## ZnTe [F-43m]
DFT-r2SCAN results
volume: 28.6 Å³/atom
measured: volume = 28.22 Å³/atom (diffraction)

## cubic ScAgIn₂ [Pm3̄m]
MACE-MPA-0 (machine-learned potential) results
G_VRH: 11.09 GPa
Hill-averaged Young's modulus: 31.15 GPa
maximum zone-centre phonon frequency ω_max of the modelled cell: 175.6 cm^-1
configurational energy (Fm3̄m ordering taken as zero): -6.307 meV atom⁻¹
Poisson's ratio (Hill): 0.405

## tetragonal LaTeF [P4/nmm]
r²SCAN shifted to the HSE06 gap + SOC results
RI (long-wavelength limit): 2.75
electronic part of the relative permittivity (εel): 7.55
refractive index at 589 nm: 3.09
static electronic birefringence: 0.208
double refraction for 589 nm light: 0.272
direct absorption onset at α = 1 μm⁻¹: 1.58 eV

## monoclinic Ba₃SnP₃ [P2₁/c]
r²SCAN+rVV10 results
E_f: -1.12 eV per atom

## hexagonal ScHBr₂ [P6₃/mmc]
r²SCAN+rVV10 results
energy above the convex hull: 0.0 meV atom⁻¹
atomization energy per atom: 3.91 eV per atom
mass density: 4.43 g/cm3

## NbOCl2 [C2/m]
r²SCAN+rVV10 results
average Bader charge of Nb: 2.28 e
average Bader charge of O: -1.13 e
average Bader charge of Cl: -0.58 e

## monoclinic Ca₃PtGa₃ [C2/m]
DFT-r2SCAN results
unscreened Drude ħω_p: 3.28 eV
lowest of the three principal unscreened plasma energies: 2.00 eV
first (lowest) plasmon energy: 12.46 eV
LSPR quality factor −ε′/ε″ (λ = 633 nm): 0.46
solar absorptance of an opaque sample: 41 %
visible transmittance T_vis at a film thickness of 10 nm: 36 %

## orthorhombic ordered Al₀.₈Ga₀.₂P₀.₈As₀.₂ [Imm2]
GFN1-xTB (tight binding) results
lowest optical phonon frequency at Γ (imaginary shown as negative): 66.50 cm^-1

## olivine-type Ca₂SnS₄, electron carriers
HSE06 + SOC results
(PF/τ)_max (300 K): 11 ×10¹⁰ W/(m K² s)
(PF/τ)_max (600 K): 18 ×10¹⁰ W/(m K² s)
(PF/τ)_max (900 K): 22 ×10¹⁰ W/(m K² s)

## hexagonal HfNbNi₆ [P6̄m2]
DFT-r2SCAN results
bulk modulus B: 216 GPa

## monoclinic KBeAcF₆ [P2₁/m]
DFT-r2SCAN results
electron effective mass along a direction 14° from the reciprocal axis c*: 0.52 mₑ
me* at 14° from a: 0.57 mₑ
conduction-band effective mass along b: 0.58 mₑ

## tetragonal La₆Sn₃O₂ [I4/mmm]
MACE-MPA-0 (machine-learned potential) results
lowest optical phonon frequency at Γ (imaginary shown as negative): 35.09 cm^-1

## triclinic C₁₈H₂₀MnN₄O₆S₂ [P1̄]
r²SCAN+rVV10 results
elastic stiffness constant C44: 22.2 GPa
elastic stiffness constant C55: 10.1 GPa
elastic stiffness constant C66: 13.5 GPa
elastic stiffness constant C14: 7.2 GPa
elastic stiffness constant C15: -8.2 GPa
elastic stiffness constant C16: -3.9 GPa

## stibnite antimony(III) sulfide, [001] axis strained uniaxially by -1%
TM results
calculated energy gap: 1.32 eV
measured: unstrained Sb2S3 (orthorhombic, Pnma): band gap = 1.7 eV (300 K)

## cubic RbVF₃ [Pm3̄m]
r²SCAN+U results
rms atomic displacement of rubidium per Cartesian direction at 298 K: 0.107 Å
rms atomic displacement of vanadium per Cartesian direction at 298 K: 0.070 Å
rms atomic displacement of fluorine per Cartesian direction at 298 K: 0.111 Å

## F-terminated diamond(001) covered by Cr
r²SCAN with HSE06 band edges results
remark: this method failed its lab check
electron Schottky barrier: 1.44 eV
hole Schottky barrier: 3.86 eV

## trigonal NaMgVCl₆ [P3̄1c]
r²SCAN + SOC results
vanadium orbital moment m_orb for S ∥ c: -0.020 μB
orbital moment μL of V with magnetisation parallel to [1 1̄ 0]: -0.037 μB

## triclinic SiAsS [P1̄], hole carriers
r²SCAN + SOC results
Seebeck coefficient S at T = 300 K and doping concentration 1e+18 cm⁻³: 550 μV K⁻¹
Seebeck coefficient S at T = 300 K and doping concentration 1e+19 cm⁻³: 353 μV K⁻¹
Seebeck coefficient S at T = 300 K and doping concentration 1e+20 cm⁻³: 166 μV K⁻¹
Seebeck coefficient S at T = 300 K and doping concentration 1e+21 cm⁻³: 42 μV K⁻¹

## monoclinic Na₂HgPdF₈ [P2/m]
DFT-r2SCAN results
density of states effective mass for electrons: 12 mₑ
effective density of states in the conduction band at 300 K: 1.1e+21 cm^-3
energy separation to the next conduction band: 0.00 eV
effective mass of holes: 2.4 mₑ
mdh*: 4.0 mₑ
effective density of states for holes at T = 300 K: 2e+20 cm^-3

## In2B5N6P [R3m]
DFT-HSE06 results
electronic density of states near the Fermi level (within about 0.4 eV): 0.089 states/eV per atom

## monoclinic CaAuGaAl [C2/m]
DFT-r2SCAN results
bulk modulus B: 77 GPa

## Al2Ti2SnGeSiO13 [P3]
DFT-r2SCAN results
E_hull (compound itself excluded from the hull): 52 meV atom⁻¹

## Cd3PtAu2 [P4/mmm]
DFT-PBEsol results
volume: 17.7 Å³/atom

## orthorhombic La₂NiTiS₅ [Cmc2₁]
DFT-r2SCAN results
mean energy of the filled titanium 3d states measured from the Fermi level: -2.83 eV
electron occupation of the 3p subshell per sulfur atom: 4.6
mean energy of the filled sulfur 3p states measured from the Fermi level: -3.81 eV

## AgCuVO4 [Pnma]
DFT-r2SCAN results
cv at 298 K: 0.477 kJ/(kg K)

## hexagonal BaIn₂As₂ [P6₃/mmc]
r²SCAN+rVV10 results
mean atoms-in-molecules (AIM) basin volume for Ba: 27.4 Å^3
mean atoms-in-molecules (AIM) basin volume for In: 27.3 Å^3
mean atoms-in-molecules (AIM) basin volume for As: 33.6 Å^3

## rock-salt LaSb [Fm-3m]
DFT-r2SCAN results
mass density: 6.12 g/cm3
E_hull (compound itself excluded from the hull): -291 meV atom⁻¹
atomization energy per atom: 4.77 eV per atom
DOS at the Fermi level: 0.06 per eV per atom
measured: cohesive energy = 913 kJ/mol (heats of formation)

## LiTa2N3 [P3112]
DFT-PBEsol results
magnetization M: 0.00 μB/atom

## hexagonal Gd₃MgAlS₇ [P6₃]
r²SCAN and HSE06 results
static dielectric constant: 15.2

## cubic ErRh₃B [Pm3̄m]
DFT-r2SCAN results
shortest Rh–B distance: 2.08 Å
shortest Er–Rh distance: 2.94 Å

## rhombohedral ScZrSb₂ [R3̄m]
r²SCAN+rVV10 results
calculated fundamental gap including spin–orbit effects: 0.00 eV

## Ru(0001) on top of VN(110)
r²SCAN+rVV10 results
W_sep: 4.18 J/m^2
interfacial work of adhesion (bounded above by 2γ of the metal): 4.18 J/m^2
Young's contact angle: 73 °
film–substrate separation: 1.78 Å